First-principles data

Formula  Space group  System  Functional  Computed band gap [eV]  experimental value
ordered Sn0.1Ge0.9  I-4, No. 82  -  r2SCAN+rVV10  0.25  Sn0.1Ge0.9 (alloy, Fd-3m): smallest direct gap 0.53 eV (film, 59 nm, 82 K, photovoltage spectroscopy)
C7H4EuO5P  Pna21, No. 33  -  HSE  2.09  -
B1 P1 Si2  I-42d, No. 122  -  HSE  0.95  -
Y2 Zn17  R-3m, No. 166  +2.4% biaxial strain in the (0001) plane  LDA  0.00  -
trinickel tetrasulfide  C2/m, No. 12  -  revTPSS  0.00  -
Ag4 In1 Sc5  P4/mmm, No. 123  +2.25% biaxial strain in the (001) plane, other dimensions held  vdW-DF3-opt1  0.00  -
Br6 Mn1 Pa1  R-3, No. 148  -  r2SCAN+U+rVV10  1.10  -
F4 O2 Rb2 W1  C2/m, No. 12  on the lattice of K2WO2F4  vdW-DF2  2.12  -
P2 Pt3  P-4m2, No. 115  on the lattice of Rh3P2  HSE  0.00  -
Mn2Ga2S5  P-3m1  -  GW (G0W0 from r2SCAN)  1.59  band gap 1.58 eV (powder, diffuse reflectance)
bismuth antimonate  I41/a, No. 88  -  r²SCAN  2.84  -
C5H6O2S3Se  P21/c, No. 14  -  HSE  2.55  -
Ag1 F6 Ir1 Na1  P-31c, No. 163  -  HSE  1.72  -
MnRhCl6  C2  sheet, 2 layers  GW (G0W0 from r2SCAN)  2.13  -
Na2 Pb3 Se6 U1  C2/m, No. 12  -  HSE  1.95  -
MnTiO4  Cccm  -  HSE  3.25  -
Hf1 Ni7  P-6m2, No. 187  +2.4% shear strain between [1-100] and [0001]  r²SCAN  0.00  -
Ag1 Cr1 Li1 O4  I-4, No. 82  +2.4% uniaxial strain along [001]  WC  1.57  -
As1 Cd1 P3 Sn2 Zn1  P1, No. 1  -  HLE16  0.84  -
Sr4RhAg2  -  (110) film, about 13 Å thick (on the ordered crystal's own axes), with Ba for the outermost Sr  HSE  0.00  -
Cu7 Rh1  P4/mmm, No. 123  -  HSE12  0.00  -
K2CdGeSe4  I-4  -  r2SCAN+SOC  2.01  -
La2 O4 Sr1  C2/m, No. 12  -  HISS+SOC  4.14  -
aluminium oxide  R-3m, No. 166  -  HSE  4.19  Al2O3 (phase not stated): band gap 8.7 eV (approximate value)
BT2  C2/m, No. 12  at 8 GPa  GGA-PBEsol  1.83  BaTi2O5 (C2): optical gap 3.4 eV (roughly, at an unstated temperature, from the optical absorption edge, on a single crystal)
Al1 As4 Ga1 In4 P2  Cm, No. 8  -  HSE  0.96  -
Rh2 V1  Pnma, No. 62  (100) slab, 10.3 Å film  v2-sregTM  0.00  -
Cd1 Mg1 P4 Si2  I-4, No. 82  -  GW (G0W0 from r2SCAN)  2.31  -
Cr3 O14 P4 Sr1  P21/c, No. 14  -  HSE  3.85  -
empressite (AgTe)  -  on the r2SCAN+rVV10 structure  r2SCANh  0.94  band gap 0.73 eV (orthorhombic)
As3 Cd4 Rb1  R-3m, No. 166  -  r2SCAN+rVV10  0.00  -
B1 C1 Ca2 Ru2  P4mm, No. 99  -  GGA-PBEsol  0.00  -